{"compound": "Ta2SiC", "space_group": "P63/mmc", "method": "r2SCAN", "mean atomic volume [Å^3/atom]": 13.7}
{"compound": "KH2I", "space_group": "P21/m, No. 11", "method": "HSE06+D3", "mean atomic volume [Å^3/atom]": 28.8}
{"compound": "Mg2ZnO3", "space_group": "Cmc21", "method": "r2SCAN", "mean atomic volume [Å^3/atom]": 11.8}
{"compound": "Mg2TaN3", "space_group": "Cmc21, No. 36", "method": "r2SCAN", "mean atomic volume [Å^3/atom]": 13.2}
{"compound": "SrCoN3", "space_group": "Cmcm, No. 63", "method": "r2SCAN", "mean atomic volume [Å^3/atom]": 13.5}
{"compound": "F", "space_group": "Fmmm, No. 69", "system": "under an applied pressure of 4 GPa", "method": "LDA", "mean atomic volume [Å^3/atom]": 9.7}
{"compound": "ordered LaNiAs0.5P0.5", "space_group": "P-6m2, No. 187", "method": "MACE-MPA-0 (machine-learned potential)", "mean atomic volume [Å^3/atom]": 20.0}
{"compound": "MgMnFe2N", "space_group": "P4/mmm, No. 123", "method": "PBEsol", "mean atomic volume [Å^3/atom]": 10.7}
{"compound": "Ce3Ga4Cl", "space_group": "I4/mcm, No. 140", "method": "r2SCAN", "mean atomic volume [Å^3/atom]": 23.0, "lab value": "volume = 23.09 Å³/atom (293 K, diffraction)"}
{"compound": "Sr2YSbO6", "space_group": "P21/c, No. 14", "method": "r2SCAN", "mean atomic volume [Å^3/atom]": 14.1}
{"compound": "La4GeTe3", "space_group": "Cmmm, No. 65", "method": "r2SCAN", "mean atomic volume [Å^3/atom]": 33.7}
{"compound": "MgAgCu2", "space_group": "I-4m2, No. 119", "method": "PET-OMAD-S (machine-learned potential)", "mean atomic volume [Å^3/atom]": 14.2}